DFT results

Q: What does v2-sregTM give for the (0001) Ni3 Rh1 surface (P6_3/mmc) (6.1 Å film)?
A: The density of states within about 0.2 eV of the Fermi level is 1.336 states/eV per atom, the spin polarisation near the Fermi level is -64.76 % and the largest spin moment on one atom is 0.909 μB.

Q: What does r2SCAN+U give for As1 Cu2 Fe1 O6 (P1) (at 300 K)?
A: The lattice thermal conductivity is 6.3 W/(m K), the isotopically pure lattice thermal conductivity is 6.3 W/(m K), the lattice thermal conductivity in 100 nm grains is 4.5 W/(m K), the lattice thermal diffusivity is 1.9 mm²/s, the isochoric heat capacity is 3.23 MJ/(m³ K) and the heat capacity weighted anharmonic linewidth percent of frequency is 2.3.

Task: estimate the r2SCAN result for H1 N4 Sc5 (I4/m).
Answer: bulk modulus 171 GPa

Q: What does r2SCAN give for Ba3 Ga2 Sn2 (Immm)?
A: The electrons per atom (filled shells, Ba 5p) is 6.0, the band centre from the Fermi level (filled shells, Ba 5p) is -14.12 eV, the electrons per atom (filled shells, Ga 4s) is 1.2, the band centre from the Fermi level (filled shells, Ga 4s) is -6.50 eV, the electrons per atom (filled shells, Ga 4p) is 2.6 and the band centre from the Fermi level (filled shells, Ga 4p) is -2.50 eV.

Task: estimate the r2SCAN+rVV10 result for In2GaBi2 (Ibam).
Answer: energy of formation 0.1 eV per atom

Q: What does r2SCAN+rVV10 give for Br1 Hg1 In1 Se1 (P3m1)?
A: The exfoliation energy is 15.2 meV/Å², the exfoliation energy is 53 meV/atom, the exfoliation energy from a better stacking is 15.5 meV/Å² and the layer step in vacuum level is 0.73 eV.

Task: estimate the PBEsol result for Ge1 S4 Tl2 Zn1 (I-42m) (on the lattice of Tl2CdGeS4).
Answer: calculated band gap 0.7 eV

Q: What does r2SCAN give for Na2 O1 Sb2 Sc2 (I4/mmm)?
A: The reflectance (450 nm) is 34 %, the reflectance (550 nm) is 26 %, the reflectance (633 nm) is 32 % and the reflectance (650 nm) is 32 %.

Q: What does r2SCAN give for Mg2VO3(PO4) (Cm)?
A: The elastic constant (C46) is 2.0 GPa.

Task: estimate the r2SCAN+rVV10 result for P (P-3m1).
Answer: rms displacement along one axis at 0 K (P) 0.054 Å

Task: estimate the r2SCAN+SOC result for Hf_Nb (3-fold site) in C2 Ga1 Nb3 (P6_3/mmc) (1 in 24).
Answer: density of states within about 0.4 eV of the Fermi level 0.304 states/eV per atom

Q: What does r2SCAN+rVV10 give for the (111) Ag3 Se4 Ti1 surface (P-43m) (3 Ag termination above Se)?
A: The work function is 6.1 eV.

Q: What does r2SCAN give for Li3 O4 Ta1 (Pmn2_1)?
A: The volume is 11 Å³ per atom.
In experiments on Li3 O4 Ta1 (C2/c), the volume is 9.43 Å³/atom (293 K, diffraction).

Task: estimate the PET-OMat-S (machine-learned potential) result for Ag3 Br1 Cl2 Te6 (P1) (remark: without LO-TO splitting).
Answer: top optical phonon 176 cm⁻¹

Q: What does r2SCAN+rVV10 and HSE06 give for C2 Cu1 F6 O6 S2 (P-1)?
A: The highest polar longitudinal frequency is 1337 cm-1.

Q: What does r2SCAN+rVV10 give for TaN(11-20) [P-62m] grown on C(0001) [P6_3/mmc]?
A: The shortest distance across is 3.13 Å.

Q: What does r2SCAN give for the C_Al–F_O center in sapphire (Al2O3) (remark: C_Al–F_O can rearrange into a lower defect)?
A: The binding energy (positive if they attract) (C_Al(+2) + F_O(+1) → C_Al–F_O(+3)) is 0.19 eV, the binding energy (positive if they attract) (C_Al(+1) + F_O(+1) → C_Al–F_O(+2)) is 0.56 eV, the binding energy (positive if they attract) (C_Al(0) + F_O(+1) → C_Al–F_O(+1)) is 0.91 eV and the binding energy (positive if they attract) (C_Al(-1) + F_O(+1) → C_Al–F_O(0)) is 1.24 eV.

Task: estimate the r2SCAN+rVV10 result for omeiite (OsAs2) (Pnnm).
Answer: bulk modulus 186 GPa

Q: What does a hybrid's calculation of manganese's light (HSE06 ΔSCF on r2SCAN+U's structure, scaled to measurement) give for Mg4 S5 Zn1 (I4/m)?
A: The energy of Mn²⁺'s emission is 1.76 eV.

Task: estimate the r2SCAN result for Ba2 Bi1 O5 Rb1 (Immm) (at 300 K).
Answer: frequency below which heat is carried in 100 nm grains (50%) 76 cm-1 and frequency below which heat is carried in 100 nm grains (90%) 341 cm-1

Task: estimate the PET-OMAD-S (machine-learned potential) result for ZrNbMo (P3m1).
Answer: lowest optical phonon at the zone centre (negative if imaginary) 139.7 cm⁻¹

Q: What does r2SCAN + spin-orbit coupling give for Ir1 Pt2 V1 (P4/mmm)?
A: The orbital moments (spins along a, V) is 0.021 μB.

Task: estimate the r2SCAN+rVV10 result for Sr2Hf3S8 (C2/m) (at 600 K).
Answer: frequency below which heat is carried in 100 nm grains (50%) 41 cm-1 and frequency below which heat is carried in 100 nm grains (90%) 126 cm-1

Task: estimate the PBEsol+DMFT result for CoFe3Cu (P2/m).
Answer: largest lasting moment of a d shell in the paramagnet 1.916 μB and largest instantaneous moment of a d shell 2.419 μB